Calculated properties

With HSE06 + spin-orbit coupling, we obtain for holes in AgBiSnS3 (P21/m) a Seebeck coefficient at 300 K (doping 1e+18 per cm³) of 515 μV/K, a Seebeck coefficient at 300 K (doping 1e+19 per cm³) of 319 μV/K, a Seebeck coefficient at 300 K (doping 1e+20 per cm³) of 142 μV/K and a Seebeck coefficient at 300 K (doping 1e+21 per cm³) of 47 μV/K. With r2SCAN, we obtain for ScRh3Ga2 (Cmmm, orthorhombic) an elastic constant (C44) of 92.5 GPa, an elastic constant (C55) of 81.7 GPa and an elastic constant (C66) of 104 GPa. With SevenNet-0 (machine-learned potential), we obtain for LaMn2AlGaB (P4mm, tetragonal) a lowest optical phonon at the zone centre (negative if imaginary) of 85.16 cm⁻¹. With r2SCAN, we obtain for the Ca2BiO4 (110) surface (Fd-3m, cubic) (top layer a half-occupied layer of CaO2, then CaBiO2) a surface energy of 0.75 J/m². Calculations on Sc6ZrS8 (Fm-3m, cubic) with r2SCAN yield a plasma frequency of 4.39 eV, a rms Fermi velocity of 5.30 ×10⁵ m/s and a resistivity times mean free path of 14.8 ×10⁻¹⁶ Ω m². With r2SCAN, we obtain for Hf3NbSn2 (Amm2, orthorhombic) a density of 11.43 g/cm³, a mean distance to the nearest neighbour of 3.004 Å, a lattice constant a of 5.163 Å, a lattice constant b of 5.169 Å, a lattice constant c of 9.427 Å and a mean distance from Nb to its 14 nearest neighbours of 3.218 Å. With r²SCAN+rVV10, we obtain for Co(0001) on MoB2(01−12) (rhombohedral MoB2 structure) (remark: this method failed its lab check) a work of separation of 3.91 J/m², a work of adhesion (at most twice the metal's surface energy) of 3.91 J/m² and a contact angle of 58 degrees. With HSE06, we obtain for open-framework elemental silicon (Si24) a lowest optical phonon at the zone centre (negative if imaginary) of 61.19 cm⁻¹. With r2SCAN, we obtain for Y2Co5Ga2 (R-3m, rhombohedral) a calculated band gap of 0.00 eV. Calculations on C5H9CdClN2S3 (P-1, triclinic) with r²SCAN+rVV10 yield a bulk over shear modulus of 2.37, a longitudinal sound speed of 3.29 km/s, a transverse sound speed of 1.71 km/s, a mean sound speed of 1.91 km/s, a Debye temperature of 241 K and a minimum lattice thermal conductivity of 0.67 W/(m K). Calculations on γ-tantalum oxide nitride with Boltzmann equation in r²SCAN yield a share of the lattice thermal conductivity that is tunnelling between modes at 300 K by the Boltzmann equation in r2SCAN of 4.31 %, a ratio of the best direction's lattice thermal conductivity to the worst's at 300 K by the Boltzmann equation in r2SCAN of 1.84, a lattice thermal conductivity in its worst direction at 300 K by the Boltzmann equation in r2SCAN of 6.68 W/(m K), a mean width of the phonons, as a share of their frequency, at 300 K by the Boltzmann equation in r2SCAN of 1.92 % and a mean lattice thermal conductivity at 300 K by the Boltzmann equation in r2SCAN of 8.63 W/(m K). Calculations on SrGaAs (Pnma, orthorhombic) with r²SCAN+rVV10 (remark: metallic, and in good metals electrons carry most of the heat) yield a bulk over shear modulus of 1.60, a longitudinal sound speed of 4.15 km/s, a transverse sound speed of 2.42 km/s, a mean sound speed of 2.68 km/s, a Debye temperature of 271 K and a minimum lattice thermal conductivity of 0.58 W/(m K). Calculations on SrMg2S3 (P-3m1, trigonal) (at a temperature of 300 K) with r2SCAN yield a frequency below which heat is carried in 100 nm grains (50%) of 108 cm-1 and a frequency below which heat is carried in 100 nm grains (90%) of 241 cm-1. With LDA, we obtain for Y2CoPd3 (R-3m, rhombohedral) a density of states within about 0.2 eV of the Fermi level of 0.942 states/eV per atom, a spin polarisation near the Fermi level of -47.65 % and a largest spin moment on one atom of 0.922 μB. With r²SCAN+rVV10, we obtain for monolayer WS2 on HfN(100) a unrelaxed work of separation of 1.16 J/m², a spacing of 2.83 Å, a work function of the contact of 2.27 eV and a change of vacuum level on adding the sheet of 1.88 eV. Calculations on BaLa2Mn4As4O2 (I4/mmm, tetragonal) with r2SCAN yield a shear modulus of 37 GPa and a Young's modulus of 93 GPa. With r2SCAN, we obtain for RbGdSe2 (R-3m, rhombohedral) a volume of 31.4 Å³ per atom. Experiment gives it a volume of 30.84 Å³/atom (153 K, diffraction). With r²SCAN with hybrid band edges, we obtain for an amorphous Zr0.7Lu0.3O1.85/GaN gate stack (remark: a learned potential made the glass; this method failed a lab check: barrier for electrons) an electron barrier of 1.431 eV. Calculations on V5Mo4Cr2 (P-1, triclinic) with r2SCAN yield a largest spin moment within a sphere of 1.90 μB. With r²SCAN+rVV10, we obtain for SrMnSb2 (P4/nmm, tetragonal) a volume of 27.9 Å³ per atom. Calculations on hole carriers in LaSi3N5 (P212121, orthorhombic) with HSE06 + spin-orbit coupling yield a Seebeck coefficient at 600 K (doping 1e+18 per cm³) of 734 μV/K, a Seebeck coefficient at 600 K (doping 1e+19 per cm³) of 536 μV/K, a Seebeck coefficient at 600 K (doping 1e+20 per cm³) of 340 μV/K and a Seebeck coefficient at 600 K (doping 1e+21 per cm³) of 157 μV/K. With r²SCAN + spin-orbit coupling, we obtain for mobile electrons in Y2ZnPtO6 (P21/c, monoclinic) a Seebeck coefficient at 900 K (doping 1e+18 per cm³) of -778 μV/K, a Seebeck coefficient at 900 K (doping 1e+19 per cm³) of -580 μV/K, a Seebeck coefficient at 900 K (doping 1e+20 per cm³) of -382 μV/K and a Seebeck coefficient at 900 K (doping 1e+21 per cm³) of -190 μV/K. Calculations on GdSc2ZnN (P4/mmm) with LDA+U+SOC yield a net magnetic moment of 1.48 μB per atom. With LDA, we obtain for BaAg2GeSe4 (I-42m, tetragonal) a density of states within about 0.2 eV of the Fermi level of 0.018 states/eV per atom. With r2SCAN, we obtain for CaPd2Al5 (Immm, orthorhombic) a resistivity times mean free path along worst axis of 17.8 ×10⁻¹⁶ Ω m². With GAM, we obtain for CaMgScAg3 (I4/mmm) a volume of 22.7 Å³ per atom. With PBEsol, we obtain for InGaAlBN4 (I-4, tetragonal) a formation energy of -0.60 eV per atom. Calculations on Ti2ZnAl (P4/mmm) with r2SCAN yield a log moment slope with log volume of 0.73 and a hydrostatic bulk modulus of 114 GPa. Calculations on Rb5IBr4 (Immm) with r²SCAN+rVV10 yield a hole mass (along a) of 1.1 m_e and a hole mass (along b) of 10 m_e. Calculations on C14H12Br2O2 (P-1) with HSE06 yield a calculated band gap of 3.31 eV. With r2SCAN, we obtain for La2MnN3 (Immm, orthorhombic) (at a temperature of 300 K) a frequency below which heat is carried (50%) of 88 cm-1 and a frequency below which heat is carried (90%) of 277 cm-1. With r2SCAN, we obtain for NiAs-type MnSb (P63/mmc) a density of 6.79 g/cm³, an energy above competing phases of -22 meV/atom, a cohesive energy of 3.12 eV/atom and a states at Fermi level of 0.41 per eV per atom. Experimentally, it has a density of 6.9 g/cm³.